Simulation summary

When Cu₃Co₄ZrO₁₂ (space group Im-3, cubic) is calculated with r2SCAN+U, the density of states at the Fermi energy is 0.36 per eV per atom, the γ_band is 17.2 mJ/(mol K²) and the mass density is 6.66 g cm⁻³.
We ran r2SCAN on SrGaSbO5 (space group C2/c) and found that its phonon contribution to the entropy (T = 50 K) is 11.2 J/(mol K), its phonon contribution to the entropy (T = 100 K) is 40.8 J/(mol K), its phonon contribution to the entropy (T = 200 K) is 104.0 J/(mol K), its phonon contribution to the entropy (T = 298 K) is 158.4 J/(mol K), its phonon contribution to the entropy (T = 600 K) is 276.8 J/(mol K) and its phonon contribution to the entropy (T = 1000 K) is 373.6 J/(mol K).
When FePd₈Au₃ (space group P-1, triclinic) is calculated with r2SCAN, the energy above the convex hull is 21 meV per atom, the E_coh is 4.08 eV atom⁻¹, the density of states at the Fermi energy is 0.57 per eV per atom, the γ_band is 16.2 mJ/(mol K²), the mass density is 13.47 g cm⁻³ and the DFT+SOC formation energy is -0.109 eV atom⁻¹.
We ran r2SCAN+rVV10 on K3NbS4 (space group Pnma) and found that its C_v(50 K) is 76.0 J/(mol K), its C_v(100 K) is 132.0 J/(mol K), its C_v(200 K) is 170.4 J/(mol K), its C_v(298 K) is 184.0 J/(mol K), its C_v(600 K) is 195.2 J/(mol K) and its C_v(1000 K) is 197.6 J/(mol K).
When CrFe₅Al₄ (space group P4/mmm, tetragonal) is calculated with PBEsol+DMFT, the γ_el is 48.45 mJ/(mol K²).
When Sc₃ZnO (space group Pm-3m, cubic) is calculated with r2SCAN, harmonic, at constant volume, the r2SCAN harmonic phonon heat capacity at 298 K is 109.0 J/(mol K).
We ran PBEsol+DMFT on MgSc₂Ru (space group P4/mmm, tetragonal) and found that its γ_el is 4.724 mJ/(mol K²).
When ScMn₄Ge₆ (space group I-42m, tetragonal) is calculated with r2SCAN, the energy above the convex hull is 219 meV per atom, the E_coh is 3.72 eV atom⁻¹, the density of states at the Fermi energy is 0.27 per eV per atom, the γ_band is 7.2 mJ/(mol K²) and the mass density is 6.55 g cm⁻³.
We ran r2SCAN+rVV10, quasi-harmonic to first order, at constant pressure, with the electrons' part, if any on K₃Na₃Bi₂ (space group P4/nmm, tetragonal) and found that its constant-pressure heat capacity C_p at 300 K computed with the r2SCAN functional is 205.6 J/(mol K).
When Sr2Rh3PdSn4 (space group P-4m2) is calculated with r2SCAN, the energy above the convex hull is 15 meV per atom, the E_coh is 4.39 eV atom⁻¹, the density of states at the Fermi energy is 0.67 per eV per atom, the γ_band is 15.7 mJ/(mol K²), the mass density is 7.85 g cm⁻³ and the DFT+SOC formation energy is -0.678 eV atom⁻¹.
When corundum-type Mg₄Ta₂O₉ is calculated with harmonic phonons in HSE06 (as a correction to r2SCAN's), the vibrational entropy at 298 K (HSE06) is 246 J/(mol K), the HSE06 harmonic constant-volume heat capacity C_V at 298 K is 276 J/(mol K), the ω_upper/ω_lower of the lowest phonon gap (HSE06, 1 if none) is 1.21, the HSE06 highest zone-center phonon frequency without the non-analytical correction is 830 1/cm, the minimum phonon frequency ω_min from the HSE06 hybrid functional (negative if imaginary, otherwise 0) is 0 1/cm and the lowest HSE06 optical phonon frequency at Γ (negative if imaginary) is 77 1/cm. When it is measured, the highest zone-centre phonon is 823 cm⁻¹ (powder, 84 K, Raman scattering).
When Ag₂ZrTeO₆ (space group R-3, rhombohedral) (element: Zr) is calculated with r2SCAN, harmonic, at constant volume, the r2SCAN harmonic phonon heat capacity at 298 K is 200 J/(mol K).
We ran r2SCAN on LaAl₃ (space group P6₃/mmc, hexagonal) and found that its energy above the convex hull is 52 meV per atom, its E_coh is 4.11 eV atom⁻¹, its density of states at the Fermi energy is 0.47 per eV per atom, its γ_band is 4.44 mJ/(mol K²) and its mass density is 4.32 g cm⁻³.
When Cu₄AgBe₃ (space group P4/mmm, tetragonal) is calculated with a learned potential, harmonic, on a structure that the potential relaxed and DFT didn't, the edge ratio ν_high/ν_low of the lowest-lying vibrational band gap predicted by an ML potential (1 for a gapless spectrum) is 1.81, the MLIP zero-point energy E_ZPE is 46.2 meV per atom and the vibrational entropy at 298 K by a learned potential is 212.8 J/(mol K).
We ran PBEsol+DMFT on ZrVFe₃Co (space group R3m, rhombohedral) (at the lattice parameters of ZrNbFe₃Co) and found that its γ_el is 45.456 mJ/(mol K²).
When PdPtZn (space group Cm) is calculated with r2SCAN, the energy above the convex hull is 16 meV per atom, the E_coh is 4.20 eV atom⁻¹, the density of states at the Fermi energy is 0.40 per eV per atom, the γ_band is 2.85 mJ/(mol K²), the mass density is 14.07 g cm⁻³ and the DFT+SOC formation energy is -0.434 eV atom⁻¹.